DFT results

compound; space group; system; method; remark; result; experiment
wurtzite BP; P63mc; -; DFT-r2SCAN; -; "shear modulus 174 GPa; elastic modulus 389 GPa"; BP (F-43m): shear modulus = 136 GPa, Young's modulus = 362 GPa (polycrystal, nanoindentation)
intermetallic La4RhAl12; Im-3m, no. 229; -; DFT-r2SCAN; -; "avg. Bader charge (La) 1.05 e; avg. Bader charge (Rh) -2.99 e; avg. Bader charge (Al) -0.10 e"; -
Heusler Cu2TiAl; -; -; DFT-r2SCAN; -; "partial DOS of Cu 3d states at EF per eV and Cu atom 0.093; partial DOS of Ti 3d states at EF per eV and Ti atom 1.02; partial DOS of Al 3p states at EF per eV and Al atom 0.18"; -
amorphous Si78C13N9 at 2.483 g/cm³; -; -; r²SCAN+rVV10; a learned potential made the glass; "harmonic lattice specific heat CV at 500 K 0.884 kJ/(kg K); harmonic lattice specific heat CV at 600 K 0.918 kJ/(kg K)"; -
copper indium telluride CuInTe2; Pmn2_1, no. 31; -; r²SCAN+rVV10; -; g(EF) 0.007 per eV per atom; -
calcium aluminum germanide Ca2Al2Ge3; C2/m, no. 12; -; DFT-r2SCAN; -; "Al 3p PDOS per atom integrated over occupied states 2.0; occupied Al 3p band center relative to the Fermi level -4.20 eV; Ge 4s PDOS per atom integrated over occupied states 1.5; occupied Ge 4s band center relative to the Fermi level -8.11 eV; Ge 4p PDOS per atom integrated over occupied states 3.5; occupied Ge 4p band center relative to the Fermi level -2.16 eV"; -
intermetallic Co2Ni5Pt4; C2/m, no. 12; -; DFT-r2SCAN; -; "magnetization 0.79 T; spin polarization at EF -68 %"; -
indium gallium antimonide InGa2Sb3; Cc, no. 9; -; r²SCAN+rVV10; -; "B/G ratio 1.75; speed of sound (longitudinal) 4.04 km/s; shear wave velocity 2.30 km/s; mean acoustic wave velocity 2.56 km/s; Debye temperature 244 K; minimum lattice thermal conductivity 0.49 W/m·K"; -
intermetallic ScNb5Ru6; P2/m, no. 10; -; DFT-r2SCAN; -; mean ε2 over 800–2500 nm (interband only, no Drude term) 40; -
niobium germanide Nb19Ge5; P2/m, no. 10; (114)-oriented surface; DFT-r2SCAN; -; specific surface energy 2.17 J/m2; -
ordered Rb1.5K0.5CuP; Pm, no. 6; -; PET-MAD-S 1.6+D3(BJ) (machine-learned potential); -; K0 26 GPa; -
intermetallic WTaNbAl9; Fmm2, no. 42; -; DFT-PBEsol; -; K0 142 GPa; -
cubic LaTe(100)/cubic MgO(100) junction; -; -; r²SCAN+rVV10; -; "minimum atom–atom distance between film and substrate 2.95 Å; interfacial dipole shift 0.674 eV"; -
Na(110) on ZrO2(100) (polar orthorhombic hafnia structure); -; -; r²SCAN+rVV10; -; interfacial separation 1.46 Å; -
Ag2S; Cmcm; Hg substituting for Ag (6-fold site), 1 in 16; DFT-HSE06; -; "calculated maximum gap around the Fermi energy 0.832 eV; calculated E_LUMO − E_HOMO 0.000 eV"; undoped Ag2S (P21/c): band gap = 0.92 eV
zinc niobium fluoride ZnNbF6; Fm-3m, no. 225; -1.5% biaxial strain in the (001) plane, other dimensions held; TM; doubtful: the average over energy may be far from the value at the Fermi level itself, and can even change the other way; density of states N(E) averaged over approximately EF ± 0.2 eV 1.813 states/eV per atom; -